| compound | volume of the conventional unit cell [Å³], experimental |
|---|---|
| BaAgF4 (KBrF4 type, I4/mcm, Z = 4) | 417.8 |
| Ra (cI2, Im-3m, 2 atoms per cell, 298 K) | 136.4 |
| SiO2 (P41212, Z = 4, 10 K, diffraction) | 169.3 |
| BaCu2(VO4)2 (I-42d, Z = 8, X-ray diffraction) | 1323 |
| Zr5Si4 (P41212, 36 atoms per cell) | 659.4 |
| La2PdO4 (I4/mmm, Z = 2, diffraction) | 207.5 |
| CdH5C5N2O5 (P21/c, 72 atoms per cell, 296 K, diffraction) | 766.1 |
| ZrAl3 (L1_2, Pm-3m, 4 atoms per cell, metastable cubic phase) | 67.57 |
| LiAlSe2 (Pna21, Z = 4, single crystal, single-crystal X-ray diffraction) | 367.9 |
| MoH14C6N2Cl5O2 (P-1, 60 atoms per cell, 100 K, diffraction) | 725.4 |
| EuZn2Sb2 (P-3m1, Z = 1, X-ray diffraction) | 133.2 |
| H3C3IO2 (Cmce, 72 atoms per cell, 213 K, diffraction) | 1006 |
| C2H6O4N5 (P-1, Z = 2, 173 K, diffraction) | 321.3 |
| NaPF6 (Fm-3m, Z = 4, single crystal, single-crystal X-ray diffraction) | 441.4 |
| BaNiH10C6O11 (Cc, Z = 4, 294 K, diffraction) | 1205 |
| Te (A8, P3121, 3 atoms per cell) | 100.8 |
| Sr2FeWO6 (P21/c, 20 atoms per cell, diffraction) | 251.4 |
| CrAs (Pnma, Z = 4, diffraction) | 124.5 |
| CeCuGe (P63/mmc, 6 atoms per cell, polycrystal, powder X-ray diffraction) | 127.3 |
| Co(OH)2 (CdI2 type (C6), P-3m1, 5 atoms per cell) | 40.38 |
| B12As2 (rhombohedral, alpha-boron related, R-3m, hexagonal axes, Z = 3, hexagonal setting, powder X-ray diffraction) | 387.7 |
| Ca2SiO4 (Pnma, 28 atoms per cell, diffraction) | 386.5 |
| H6C2N4O (P21/c, 52 atoms per cell, diffraction) | 477.6 |
| YbAl2Si2 (P-3m1, Z = 1, 295 K, powder X-ray diffraction) | 102.8 |